Computed values

AlHg2PSe2 (Cmc2_1) / HSE06 hybrid DFT / computed band gap: 1.4 eV
hexagonal close-packed osmium / DFT (PBEsol) / elastic constant C13: 248.9 GPa / elastic constant C33: 894.2 GPa / elastic constant C44: 273.0 GPa / Poisson's ratio (Hill average): 0.239 / longitudinal speed of sound in a polycrystal: 6.001 km/s / transverse speed of sound in a polycrystal: 3.514 km/s; vs experiment: C13 = 217.8 GPa (single crystal, 300 K), C33 = 819.9 GPa (single crystal, 300 K), C44 = 270 GPa (single crystal), Poisson's ratio = 0.253 (A3 (hcp)), longitudinal speed of sound = 5750 m/s, or 5.75 km/s (polycrystal, 293 K), transverse speed of sound = 3340 m/s (hcp)